r²SCAN+U gives BaCo2(PO4)2 in P-3 a magnetic moment of 0.00 μB per atom.
r²SCAN predicts that Sr3Ta2O8(130) surface in I41/a has a surface energy of 0.89 J/m².
r²SCAN predicts that Zr2FeN in P63/mmc (remark: doubtful) has a volume of 15.2 Å³ per atom.
r²SCAN shifted to the HSE06 gap gives CaBi2O4 in C2/m an onset of direct absorption at 1 per μm of 3.59 eV, a calculated onset above band gap of 0.68 eV, an onset of direct absorption at 10 per μm of 4.47 eV, a direct absorption at 589 nm of 0.00 per μm and an efficiency of an ideal solar cell 0.5 μm thick by direct absorption of 1.2 %.
r²SCAN gives Na2ZnV2O7(101) surface in P-421m (terminated by O (out of 3 O), with Na, 2 O (out of 3 O) and V beneath) a surface energy of 0.43 J/m².
r²SCAN gives Bi3Se4 in R-3m a width of the hyperbolic range of photon energy of 0.00 eV, a chroma C* of 7, a lightness L* of 80, a redness a* of -3, a yellowness b* of -6 and a least plasma energy over polarisations of 2.18 eV.
vdW-DF3-opt1 predicts that CrB4 in Immm (-1.6% equibiaxial strain in (001)) has a density of states within about 0.2 eV of the Fermi level of 0.089 states/eV per atom, an energy relative to the unstrained cell of 8.050 meV/atom and a mean in-plane stress, positive in tension of -11.34 GPa.
r²SCAN with HSE06 band edges predicts that Ga vacancy in alpha-AgGaO2 in R-3m has a transition level above valence band (-2/-3) of 1.04 eV and a transition level below conduction band (-2/-3) of 0.98 eV.
r²SCAN gives BaZn2F6 in C2/m an electron effective mass of 0.56 electron masses.
HSE06 gives Fe5Co6Al(001) surface in Immm (slab thickness = 17.9 Å) (remark: doubtful: it includes the strain energy of another functional's geometry) a surface energy of 2.81 J/m².
r²SCAN predicts that RbMnH3 in P63/mmc has a nearest neighbours (Mn–H) of 1.91 Å and a nearest neighbours (Rb–H) of 3.06 Å.
r²SCAN gives MgCuZn in Imma an interband ε2 (0.5 eV) of 43, an interband ε2 (0.75 eV) of 49, an interband ε2 (1 eV) of 56, an interband ε2 (1.25 eV) of 54, an interband ε2 (1.5 eV) of 31 and an interband ε2 (2 eV) of 17.
As measured, ZnMoO4 (P-1) has a volume of 14.27 Å³/atom (diffraction). HSE06+D3 predicts that triclinic ZnMoO4 (remark: D3 may have made this false) has a volume of 14.1 Å³ per atom.
Experimentally, Mn2SiO4 (Pnma) has a shear modulus of 54.6 GPa (ultrasonic resonance) and a Poisson's ratio of 0.315 (300 K, isotropic aggregate average, from elastic constants). optB86b-vdW gives Mn2SiO4 in Pnma an isotropic shear modulus of 44.0 GPa, an isotropic Young's modulus of 118 GPa, an isotropic Poisson's ratio of 0.340, an elastic constant C11 of 150 GPa, an elastic constant C12 of 89.5 GPa and an elastic constant C13 of 83.3 GPa.
r²SCAN+rVV10 gives P-6m2 MoP(0001) on R-3m NaErS2(10-14) a shortest distance across of 2.50 Å and an interface dipole of 1.25 eV.
r²SCAN predicts that Cs2Br in P42/mnm has a density of 2.80 g/cm³, a cohesive energy of 2.19 eV/atom and a states at Fermi level of 0.44 per eV per atom.
r²SCAN+rVV10 gives Fm-3m Fe3Si(100) on P4/nmm ThOTe(001) a shortest distance across of 2.61 Å and an interface dipole of -0.74 eV.
r²SCAN predicts that Y3PdPt2 in Cmmm has a formation energy of -1.16 eV per atom.
r²SCAN + SOC gives negative charge carriers (e⁻) in andalusite-type Al2GeO5 a highest power factor over relaxation time (900 K) of 13 ×10¹⁰ W/(m K² s).
HISS predicts that Pb2SeTe in Pmm2 (+0.8% uniaxial strain along [010]) has a lowest optical phonon at the zone centre (negative if imaginary) of -52.84 cm⁻¹.
GGA-PBEsol predicts that TaRh3 in I4/mmm has a bulk modulus of 289 GPa.
r²SCAN + SOC predicts that holes in CsLiF2 in C2/c (remark: The holes are so heavy that they may hop rather than move in bands, which the calculation assumes) has a Seebeck coefficient at 600 K (doping 1e+18 per cm³) of 889 μV/K, a Seebeck coefficient at 600 K (doping 1e+19 per cm³) of 690 μV/K, a Seebeck coefficient at 600 K (doping 1e+20 per cm³) of 492 μV/K and a Seebeck coefficient at 600 K (doping 1e+21 per cm³) of 295 μV/K.
optB86b-vdW gives Ba2PtI2 in R-3m a formation energy of -1.30 eV per atom.
r²SCAN+U gives FeV2O6 in P21/c a shear modulus of 26 GPa and a Young's modulus of 65 GPa.